- yttrium tungsten oxide Y6WO12 (space group R-3), point defect H_i: DD-RSH-CAM (0/+1) donor level above the valence band 4.15 eV, (0/+1) donor level below the conduction band 1.64 eV, (-1/0) acceptor level above the valence band 5.08 eV, (-1/0) acceptor level below the conduction band 0.72 eV
- Mg3NiO4 (space group Pm-3m), +1.5% uniaxial strain along [110]: r2SCAN meta-GGA atomic volume 9.3 Å³/atom
- C10H4Cl5NO2S (space group P-1): r²SCAN+rVV10 shifted to the HSE06 gap RI at 589 nm (vibration direction 46° from b) 1.78, refractive index for 589 nm light polarised at an angle of 33° to the a-axis 1.88, 589 nm refractive index for polarization 21° off the c-axis 2.15
- lanthanum rhodium tin arsenide La2Rh4SnAs3 (space group P-4m2): r2SCAN meta-GGA shear elastic modulus 38.8 GPa, elastic modulus (E) 106 GPa, Poisson's ratio 0.37, density ρ 8.90 g/cc, bulk modulus 135 GPa, universal anisotropy index (5G_V/GR + KV/KR − 6) 1.4
- amorphous As28Si16Se56: HSE06 hybrid DFT (remark: a learned potential made the glass) computed electronic gap not counting tail states 2.574 eV
- Sc-Cu-In compound Sc3CuIn2 (space group P4/mmm): r2SCAN meta-GGA shear elastic modulus 43.9 GPa, elastic modulus (E) 111 GPa, Poisson's ratio 0.26, density ρ 5.76 g/cc, bulk modulus 78.8 GPa, universal anisotropy index (5G_V/GR + KV/KR − 6) 0.77
- C12H8CoN4O2 (space group P21/c): r²SCAN+rVV10 nitrogen 2p occupation number per atom 3.3, centre of gravity of the occupied N 2p states with respect to the top of the valence band -5.13 eV, hydrogen 1s occupation number per atom 0.6, centre of gravity of the occupied H 1s states with respect to the top of the valence band -6.97 eV
- Hf-Rh compound HfRh (space group Cmcm): r2SCAN meta-GGA atomic volume 17.5 Å³/atom [experimental value: HfRh (Pm-3m): volume = 16.80 Å³/atom (diffraction)]
- Rh-Ir-Al compound RhIrAl4 (space group C2/m): r2SCAN meta-GGA Rh 4d partial density of states at the Fermi level per eV per Rh atom 0.24, Ir 5d partial density of states at the Fermi level per eV per Ir atom 0.26, Al 3p partial density of states at the Fermi level per eV per Al atom 0.13
- Mn-Ag compound MnAg3 (space group Pm-3m): SCAN+rVV10 (remark: not the ground state) near-Fermi-level density of states (DOS, window half-width ≈ 0.2 eV) 0.379 states/eV per atom, average electron speed at the Fermi level 9.067 10⁵ m/s, DOS spin polarization near EF -29.41 %, maximum site-projected spin moment 4.307 Bohr magnetons
- La2ScZrAs4 (space group P2/m): r2SCAN meta-GGA arsenic 4s occupation number per atom 1.5, centre of gravity of the occupied As 4s states with respect to the Fermi energy -10.77 eV, arsenic 4p occupation number per atom 3.8, centre of gravity of the occupied As 4p states with respect to the Fermi energy -2.80 eV
- thulium scandium aluminum oxide Tm3Sc2Al3O12 (space group Ia-3d): r2SCAN meta-GGA density ρ 6.34 g/cc, energy relative to competing phases 2 meV atom⁻¹
- strontium bismuth manganese oxide Sr3BiMnO6 (space group P21/c): r²SCAN+U conduction-band density-of-states effective mass 1.2 m0, conduction-band effective DOS at 300 K 3.4e+19 cm⁻³, gap to the next-higher conduction band in the same spin channel 0.00 eV, mh 4.7 m0, m*_DOS,h 5.0 m0, effective density of states for holes at T = 300 K 2.8e+20 cm⁻³
- TiRhGa (space group P63/mmc): r²SCAN+rVV10 atomic volume 14.4 Å³/atom
- V-Al compound V2Al (space group Cmcm), +3% isotropic strain within the (010) plane: r2SCAN meta-GGA maximum distance from V to its first-shell neighbors 3.063 Å, strain perpendicular to the (010) plane -3.750 %
- La3Sn7 (space group Cmmm): r2SCAN meta-GGA average partial charge on lanthanum by Bader partitioning 1.35 e, average partial charge on tin by Bader partitioning -0.58 e
- titanium niobium sulfide Ti2Nb7S14 (space group Cmcm), (001)-oriented surface: r2SCAN meta-GGA vacuum work function 3.55 eV
- ScMg3Pt4 (space group Pmma): r2SCAN meta-GGA bare intraband plasma frequency ħω_p 5.96 eV, lowest of the three principal unscreened plasma energies 5.15 eV, lowest plasmon frequency 13.84 eV, quasi-static Q_LSPR (−ε1/ε2) at 633 nm 0.81, αs (opaque sample) 31 %, T_vis of a 10 nm film 29 %
- C7H6ClNO2 (space group P-1), pressure: 3 GPa: DD-r²SCANH computed lowest direct bandgap 5.874 eV
- BaCuIO6 (space group P312): r2SCAN meta-GGA energy above hull (E_hull) 0.0 meV atom⁻¹, cohesive energy per atom 3.87 eV per atom, density ρ 5.27 g/cc, formation energy with SOC -1.167 eV per atom
- tantalum ruthenium arsenide TaRuAs (space group F-43m), (111)-oriented surface, outermost layer Ta, subsurface Ru: r2SCAN meta-GGA vacuum work function 3.83 eV
- matlockite-type strontium fluorobromide: r2SCAN meta-GGA atomic volume 22.0 Å³/atom
- LaCu2SbAs (space group P4/nmm): r2SCAN meta-GGA antimony 5s occupation number per atom 1.6, centre of gravity of the occupied Sb 5s states with respect to the Fermi energy -10.36 eV, antimony 5p occupation number per atom 4.0, centre of gravity of the occupied Sb 5p states with respect to the Fermi energy -3.63 eV, arsenic 4s occupation number per atom 1.7, centre of gravity of the occupied As 4s states with respect to the Fermi energy -11.35 eV
- amorphous Si85Al9Sr6 oxide: r²SCAN+rVV10 (remark: a learned potential made the glass; this method failed its lab check; its conductivities tend to be low) Allen-Feldman thermal conductivity at 600 K 1.09 W/m·K